- B-O₅Ta₂ (C2/c): r2SCAN volume 12.0 Å³/atom; vs observed: O5Ta2 (Pmmm): volume = 12.73 Å³/atom (diffraction)
- NbRuSi (P6̄2m): PET-MAD-S 1.6 (machine-learned potential) volume 14.6 Å³/atom
- LaSn2Ge2 (P-3m1): HSE06 volume 26.7 Å³/atom
- Be₂CdMgSe₄ (I4̄): LDA volume 20.8 Å³/atom
- W₄Zn₃ (C2/m): r2SCAN volume 15.4 Å³/atom
- HgLi₂Se₄Si (I4̄2m): r²SCAN+rVV10 volume 23.7 Å³/atom
- Mg3Zn3S5Se (P1), +1.2% uniaxial strain along [100]: PBEsol volume 21.4 Å³/atom
- PbCl2-type BaBrCl (Pnma): r²SCAN+rVV10 volume 30.8 Å³/atom
- Sr2IrPd3Sn4 (P-4m2): r2SCAN volume 22.9 Å³/atom
- Rh6Ga5 (Immm): r2SCAN volume 14.1 Å³/atom
- CdS₄Te₂Zn₅ (Cm): r²SCAN+rVV10 volume 23.0 Å³/atom
- Cu₂Hf₂Ta₃Zr (I4mm): PET-OMat-S (machine-learned potential) volume 18.4 Å³/atom
- Ba8MgAu2 (C2/m): r2SCAN volume 46.9 Å³/atom
- Hf₄N (Cmce): MACE-MPA-0 (machine-learned potential) volume 18.5 Å³/atom
- C₆F₁₂Te₂ (P2₁/c): r²SCAN+rVV10 volume 13.7 Å³/atom
- Cl₃GeRb (P2₁/m): r²SCAN+rVV10 volume 29.6 Å³/atom; vs observed: volume = 30.86 Å³/atom (diffraction)
- La3ThO5N (P21/m): r2SCAN volume 16.5 Å³/atom
- In₂IrSn₂ (Aea2), superlattice period 1 + 1: PBEsol volume 23.1 Å³/atom
- TaNbAu10 (C2/m): PBEsol volume 17.1 Å³/atom
- C₅HfTi₄ (R3̄m), ε_[112̄0] = +1.5%, uniaxial: r2SCAN volume 10.7 Å³/atom
- K₂S₅ (P2₁2₁2₁): r²SCAN+rVV10 volume 25.4 Å³/atom; vs observed: volume = 26.66 Å³/atom (diffraction)
- Ca₂Ga₄InIr₃ (P4̄m2): r2SCAN volume 19.0 Å³/atom
- Cd₃MgSSe₃ (P1): HSE06 volume 27.4 Å³/atom
- Mg2CdZnTeSe3 (Pmm2): HSE06 volume 27.7 Å³/atom